DFT results

[DFT (PBEsol)] SiO2 [C2]: static k value = 3; vs experiment: SiO2 (amorphous, vitreous silica): static permittivity 4
[DFT (PBEsol)] GaHBr [C2/m]: static k value = 21
[r2SCANh] BaCdO2 [Pnma, no. 62]: static k value = 17
[DFT (r2SCAN)] MgHfSiO5 [Cc, no. 9]: static k value = 11
[DFT (r2SCAN)] GeO2 [Ama2]: static k value = 5; vs experiment: GeO2 (P42/mnm): static permittivity 14.5 (single crystal, in the basal plane, infrared reflectance)
[DFT (PBEsol)] Al4NP2As [P-4m2, no. 115] (remark: doubtful): static k value = 13
[DFT (PBEsol)] Ti3GeN4O2 [P1, no. 1]: static k value = 11
[r2SCAN0] Lu4Be3O9 [P2_1/c, no. 14]: static k value = 10
[DFT (r2SCAN)] Sr2GeO4 [Pna2_1, no. 33]: static k value = 13
[r2SCAN and r2SCAN+rVV10] vacancy-ordered double perovskite Cs2PtBr6: static k value = 6
[r2SCAN and r2SCAN+rVV10] GeAsP [P2_1, no. 4]: static k value = 13
[r2SCAN+U and HSE06] beta-Co2SiO4: static k value = 9
[DFT (r2SCAN)] BaCa2V2O8 [R-3]: static k value = 13
[DFT (PBEsol)] Cs2CaH4 [I4/mmm, no. 139]: static k value = 9
[r2SCAN and r2SCAN+rVV10] orthorhombic SiP: static k value = 9
[r2SCAN and HSE06] CuMg2V2O8 [P2_1/c, no. 14]: static k value = 9